Computed values

compound	space group	case	theory	electrical resistivity at 300 K [uOhm cm]	experiment
PdNi3Si4	#38	+1% biaxial strain in the (100) plane	r²SCAN	14	-
YNi2B2C	#139	-	GGA-PBEsol	29	resistivity = 36 μΩ cm (single crystal, 300 K)
Pd2Al	I4/mmm	-	GGA-PBEsol	5	-
UBi	#166	-	GGA-PBEsol	34	-
C15 MgCu2	-	-	r²SCAN	5	resistivity = 5.24 μΩ cm (298 K, printed as conductivity)
BaSn	#63	-	r²SCAN	68	-
Ag2Cu	I4/mmm	-	GGA-PBEsol	2	-
Cr3Si-type Mo3Al	-	-	r²SCAN	21	resistivity = 45.9 μΩ cm (293 K)